Calculated properties

CoPO4·H2O [C2/c] by r2SCAN+U => E_hull 8 meV per atom, crystal density 3.29 g cm⁻³
Rb₂KUF₆ [P2₁/c] by r2SCAN+U => magnitude of e²qQ/h at the K site 1.31 MHz, highest pure quadrupole resonance frequency of potassium 0.655 MHz
MgZnSe2 [P-4m2], Mg migration by the interstitial mechanism, charge: 2, path: the easiest by HSE06 on a learned potential's paths => diffusion barrier 0.64 eV
InSbO₃ [R3̄], freestanding sheet, 3-layer slab by r2SCAN+D3(BJ) => cleavage energy 0.25 J/m^2
Cs2Rb2BeAs2 [R-3m] by r2SCAN+rVV10 => cesium 5p occupation number per atom 6.0, Cs 5p-band center vs. VBM (occupied states) -9.44 eV, rubidium 4p occupation number per atom 6.0, Rb 4p-band center vs. VBM (occupied states) -12.04 eV, arsenic 4s occupation number per atom 1.6, As 4s-band center vs. VBM (occupied states) -9.15 eV
RbGe₂Cl₅ [Cmcm] by r2SCAN+rVV10 => electron effective mass m* 0.29 m_e
Tl2Cu2ZrSe4 [C2/m] by DFT-r2SCAN => enthalpy of formation -0.79 eV atom⁻¹
Ca₅Pt₂In [I4/mcm] by DFT-r2SCAN (remark: metallic, and in good metals electrons carry most of the heat) => bulk-to-shear modulus ratio 1.95, longitudinal wave velocity 3.66 km s⁻¹, shear-wave speed cs 2.02 km s⁻¹, average speed of sound 2.25 km s⁻¹, T_Debye 221 K, theoretical minimum κL 0.47 W/m·K
MnC₄H₄O₄·4H₂O [P1̄] by r2SCAN+U+rVV10 => mean on-site force constant Φii of Mn 151 N/m, mean on-site force constant Φii of H 243 N/m, mean on-site force constant Φii of C 846 N/m, mean on-site force constant Φii of O 476 N/m
ZnGa₄Sn [C2/m] by DFT-r2SCAN => CIE 1976 lightness 93, a* (CIELAB colour) 0.00, b* coordinate in CIELAB colour space -1, CIELAB chroma C* 1
TeO₂ [Pmc2₁] by rVV10 => cell volume per atom 15.8 Å³/atom; vs experiment: TeO2 (P41212): volume = 14.70 Å³/atom (diffraction)
Cs3YTh2S6 [C2/m] by r2SCAN+rVV10 => worst-axis ρ0λ 66.0 ×10⁻¹⁶ Ω m²
C₆H₄N₄O₃Zn [P2₁/c], nitrogen vacancy, Wyckoff 4e, x = 0.36, y = 0.02, z = 0.89 by r2SCAN+rVV10 with HSE06 band edges (remark: further charges may be stable) => zero-phonon line for hole capture in charge state 0 3.18 eV, structural relaxation energy after a defect of charge 0 captures a hole 1.36 eV, mean energy of the phonons coupled to hole capture by a centre of charge 0 109 meV, ΔEb (classical, nonradiative hole capture, q = 0) 0.61 eV, peak emission energy Eem for hole capture at charge 0 (if radiative) 1.82 eV, FWHM at 300 K of the luminescence from hole capture by a centre of charge 0 0.92 eV
ordered Al₀.₈₇₅In₀.₁₂₅N [P3̄m1] by HSE03 => strong-absorption onset (α = 10 μm⁻¹) 6.153 eV, spectral reflectance at 589 nm 14.98 %, n(589 nm) 2.263, imaginary refractive index (589 nm) 0.000, n(193 nm) 2.963, imaginary refractive index (193 nm) 0.234
LiAgHgSiTe₄ [Pc] by M11 => calculated bandgap 5.28 eV
Ti₂SiAs₃ [P4̄m2] by DFT-r2SCAN => net spin moment 0.00 Bohr magnetons per atom
BaHgSe₂ [Pmc2₁], selenium self-interstitial, at the defect's most favorable μ limit by r2SCAN+rVV10 with HSE06 band edges (remark: further charges may be stable) => formation energy at the VBM for charge state +2 0.16 eV, formation energy at the VBM for charge state +1 0.53 eV, formation energy at the VBM for charge state 0 0.96 eV, formation energy at the VBM for charge state -2 3.96 eV
TaRh₂Ni [I4/mmm], (100) facet, slab thickness = 7.7 Å by DFT-PBEsol => WF 4.71 eV
cubic Li₂S by SCAN => a 5.682 Å; vs experiment: a = 5.71 Å (fluorite, X-ray diffraction)
Zr₂Ru [P3̄m1], at the lattice parameters of Ta₂Ru by DFT-HSE06 => lowest zone-centre optic mode frequency (negative when imaginary) 115.3 cm⁻¹
Pd₂GeO₆ [C2/m] by r2SCAN+SOC => VB spin splitting 0.00 meV, valence-band spin-splitting coefficient α 0.00 eV Å, spin-orbit-induced spin splitting in the conduction band 0.00 meV, spin-splitting parameter α of the conduction band 0.00 eV Å
ordered Cs₀.₄Li₀.₆I [C2/m] by r2SCAN+rVV10 => mean Bader charge on cesium atoms 0.82 e, mean Bader charge on lithium atoms 0.90 e, mean Bader charge on iodine atoms -0.87 e
cuprite (Cu₂O), complex of a sodium-for-copper substitution and a copper vacancy by DFT-HSE06 (remark: the host may rearrange around v_Cu(0)) => complex binding energy (positive = bound) for Fermi energy at the valence band edge 0.58 eV, complex binding energy (positive = bound) for neutral pair from neutral constituents 0.58 eV
Ba₃CoNb₂O₉ [P3̄m1] by r2SCAN+U and HSE06 => wavenumber of the most intense infrared band 197 cm⁻¹, band strength A of the most intense IR absorption 5715 km/mol, combined IR intensity of all vibrational modes 19301 km/mol, highest polar longitudinal optical phonon frequency 787 cm⁻¹